Simulation summary

When monoclinic RbNa2ScCl6 (C2) is calculated with r2SCAN+rVV10, the volume per atom is 30 Å3/atom.
We ran r²SCAN on trigonal MnCo3Ge2 (P-3m1) and found that its volume per atom is 12 Å3/atom.
When unstrained C7H11NO5 (P-1) is measured, the volume is 9.05 Å³/atom (295 K, diffraction). When triclinic C7H11NO5 (P-1) (uniaxial [010] strain of +1%) is calculated with SevenNet-l3i5+D3(BJ) (machine-learned potential), the volume per atom is 9 Å3/atom.
We ran GGA-PBEsol on trigonal AuAg2SnBi (P3m1) and found that its volume per atom is 24 Å3/atom.
We ran r²SCAN on orthorhombic SrMg10Pd2 (Fmmm) and found that its volume per atom is 22 Å3/atom.
We ran PET-OMAD-S (machine-learned potential) on Ta2NbGe2 (P4/mbm) and found that its volume per atom is 16 Å3/atom.
We ran GGA-PBEsol on orthorhombic Y2AlSi (Amm2) and found that its volume per atom is 23 Å3/atom.
When Mn3Se4 (Fd-3m) is calculated with HSE (remark: not the ground state), the volume per atom is 23 Å3/atom.
When rhombohedral ScAlN2 (R3m) (+2% equibiaxial strain in (0001)) is calculated with LDA, the volume per atom is 12 Å3/atom.
Measurements on unstrained SiO2 (P3221) find a volume of 12.57 Å³/atom (diffraction). When β-cristobalite SiO2 (I-42d) (+1.6% equibiaxial strain in (001)) is calculated with HSE, the volume per atom is 16 Å3/atom.
We ran r²SCAN on hexagonal In3Ga3Sn (P63/m) and found that its volume per atom is 23 Å3/atom.
We ran r²SCAN on orthorhombic YScIn2N4 (Pmm2) and found that its volume per atom is 13 Å3/atom.
When C8H6N2S6 (P21/c) at ambient pressure is measured, the volume is 13.60 Å³/atom (150 K, diffraction). We ran PET-OMat-S+D3(BJ) (machine-learned potential) on monoclinic C8H6N2S6 (P21/c) (under 1 GPa) and found that its volume per atom is 12 Å3/atom.
When trigonal TaV2SiC4 (P3m1) (under 4.5 GPa) is calculated with PET-OMat-S (machine-learned potential), the volume per atom is 12 Å3/atom.
When MgAl2Se4 (R-3m) is calculated with r2SCAN+rVV10, the volume per atom is 24 Å3/atom.
We ran r2SCAN+rVV10 on CsMgI3 (P63/mmc) and found that its volume per atom is 40 Å3/atom.